Simulation summary

r²SCAN predicts that Sc8P3NSe3 [R-3m, no. 166] has a bulk resistivity times mean free path along the axis where the product is largest of 35.3 ×10⁻¹⁶ Ω m². r2SCAN+rVV10 predicts that Li2UTe3 [C2/m, no. 12] has an average Bader charge of Li of 0.90 e, an average Bader charge of U of 1.75 e and an average Bader charge of Te of -1.19 e. r²SCAN predicts that nadorite (PbSbO2Cl) has a Froehlich coupling parameter of the electron polaron of 1.82, a polaron binding energy for electrons of 69 meV, a polaron effective mass m*p (electron) of 0.47 m_0, a hole–LO-phonon Fröhlich coupling αh of 4.97, an E_bind of the hole polaron of 207 meV and an averaged LO-phonon energy ELO of 37 meV. PET-OMAD-S (machine-learned potential) gives a Pb substitutional on Si in LaV2Si2C [P4/mmm, no. 123] (1-in-8 replacement) a ΔE_sub of 1.77 eV. r²SCAN predicts that Mg4Rh5Ge [P4/mmm, no. 123] has an interband part of Im ε(ω) at a photon energy of 0.5 eV of 65, an interband part of Im ε(ω) at a photon energy of 0.75 eV of 41, an interband part of Im ε(ω) at a photon energy of 1 eV of 21, an interband part of Im ε(ω) at a photon energy of 1.25 eV of 17, an interband part of Im ε(ω) at a photon energy of 1.5 eV of 18 and an interband part of Im ε(ω) at a photon energy of 2 eV of 15. r2SCAN+rVV10 predicts that C30H25BBr3N6Tl [R3, no. 146] has a principal component of the electric field gradient at the bromine site of 77.4 ×10²¹ V/m², a quadrupole asymmetry parameter for bromine of 0.06, a magnitude of CQ(Br) of 578 MHz and a maximum bromine nuclear quadrupole resonance (NQR) frequency of 289 MHz. r²SCAN gives Y4GaN3 [P63/mmc, no. 194] a bulk modulus B of 123 GPa. r2SCAN+rVV10 predicts that rhombohedral PtTe (0001) on trigonal Te (10-10) (remark: this method failed a lab check: work of separation) has an ideal work of separation of 0.31 J/m^2. r2SCAN+rVV10 with HSE06 band edges predicts that a F substitutional on O in C2H5NaO6P2Zn [P21/c, no. 14] (4e site (0.38, 0.54, 0.08), in equilibrium with the decomposition products of the host) has a defect formation energy at the valence band maximum (q = +1) of -2.74 eV and a defect formation energy at the valence band maximum (q = -1) of 4.73 eV. r²SCAN gives CuAuIn2 [Amm2, no. 38] a ⟨V_Bader⟩(Cu) of 15.6 Å3, a ⟨V_Bader⟩(Au) of 23.0 Å3 and a ⟨V_Bader⟩(In) of 19.6 Å3. r2SCAN and r2SCAN+rVV10 predicts that TeS [P212121, no. 19] has an optical permittivity ε_opt of 8.69, an ionic dielectric constant of 4.45, a n of 2.95, a birefringence Δn of 0.704, a reflectivity below the band gap of 0.243 and an electronic polarisability of 11.1 Å³ per formula unit. r2SCAN shifted to the HSE06 gap with spin–orbit coupling predicts that CeUO5 [C2/c] has a refractive index extrapolated to infinite wavelength of 2.20, an optical permittivity ε_opt of 4.86, an index of refraction at 589 nm of 2.31, a long-wavelength birefringence of 0.258, a double refraction for 589 nm light of 0.289 and an Abbe number (νd) of 14. r²SCAN gives amorphous Nb17.2Ti11.2Ta1.8O69.8 (remark: a learned potential made the glass) a static dielectric constant of 28.5. r2SCAN+rVV10 gives Ga4SiSe7 [Pc, no. 7] a me* along a of 0.21 m_0, an electron mass parallel to the b-axis of 0.25 m_0 and an electron effective mass perpendicular to the ab plane of 0.96 m_0. r²SCAN gives MgHfN2 [I41/amd, no. 141] a density ρ of 8.59 g/cm³, a decomposition energy (negative if stable) of -158 meV per atom and a cohesive energy (E_coh) of 6.09 eV per atom. r²SCAN predicts that YPdSn3 [Cmmm, no. 65] has a volume of 24.7 A^3/atom. Experimentally, MnBiSe2I (C2/m) has a = 13.428, b = 4.112, c = 10.13 Å (single crystal, single-crystal diffraction, on the paper's own axes). r²SCAN predicts that MnBiSe2I [C2/m, no. 12] (remark: not the ground state) has a cell parameter a of 13.49 Å, a lattice parameter b of 4.118 Å and a lattice constant c of 10.21 Å. HSE predicts that Co on Ga's site in chalcopyrite AgGaS2 [I-42d] has a spectral width of the emission at T = 300 K (e⁻ capture, initial q = 0) of 0.28 eV. r2SCAN+U gives Fe10O11F9 [P1, no. 1] an E(VB) − E(VB−1) in the spin channel of the valence-band maximum of 0.13 eV. r²SCAN gives SrAgAl3 [Cmcm] a real part of the dielectric function at 633 nm of -4.8 and an imaginary permittivity ε″ at 633 nm of 19. r2SCAN+rVV10 gives epitaxial BaTiO3 on Ge (100), with 0 added O atoms (remark: carriers leaked into the film; an idealized interface; not checked against measurements) an inverse interfacial capacitance density at fixed ionic positions of 9.7 m²/F and a frozen-ion interfacial contribution to the equivalent oxide thickness of 3.3 Å. r²SCAN gives MgPdGa5 [P4/mmm] an unscreened plasma energy of the conduction electrons of 7.08 eV, a lowest-energy plasmon of 13.86 eV, a Q_LSP (−ε′/ε″) at 633 nm of 0.96, a solar absorptance at zero transmittance of 22 %, a visible light transmittance of a 10 nm film of 16 % and a hyperbolic window width of 0.00 eV. HSE predicts that holes trapped by the film itself in non-crystalline O0.6364Zr0.1818Al0.1818 (remark: this method missed its lab check; a learned potential made the glass; only 2 of 6 sites gave a value) has a SD of vertical charge transition level from E_VBM across defect sites (q: +2 → +1) of 0.45 eV. r²SCAN gives the (001) facet of V2C (vanadium hemicarbide) [Pnma, no. 62] (V termination above half a plane of V and C) a work function φ of 3.82 eV. r²SCAN gives TaCrP [P4/nmm, no. 129] an interband part of Im ε(ω) at a photon energy of 3 eV of 20 and an interband part of Im ε(ω) at a photon energy of 5 eV of 7.5. r²SCAN gives Ba3Au2Ga4 [C2/m, no. 12] a calculated band gap Eg of 0.00 eV. GGA-PBEsol gives GdCuSTe [R-3m] a hole effective mass (harmonic mean over directions) of 0.555 m_0 and a highest spin magnetic moment among all atomic sites of 6.749 Bohr magnetons. r²SCAN predicts that Mg3Zn3S5Se [P1, no. 1] (under uniaxial strain of -1.2% in the [100] direction) has a calculated band gap Eg of 3.20 eV. r²SCAN gives HfZrRh [Cmcm] a number of electrons outside the atoms per formula unit of 0.19. r2SCAN+rVV10 gives C16H12FeN6S4 [P21/c, no. 14] an elastic modulus c11 of 36.0 GPa, an elastic modulus c12 of 12.2 GPa, an elastic modulus c13 of 12.5 GPa, an elastic modulus c22 of 16.6 GPa, an elastic modulus c23 of 8.8 GPa and an elastic modulus c33 of 20.0 GPa. r²SCAN gives Sr4PtAu [P4/mmm] a real part of the dielectric function at 633 nm of -12 and an imaginary permittivity ε″ at 633 nm of 14. In experiments on S (orthorhombic, Fddd), the bulk modulus is 7.61 GPa. HISS predicts that S [Pm-3m] has a bulk modulus B of 104 GPa.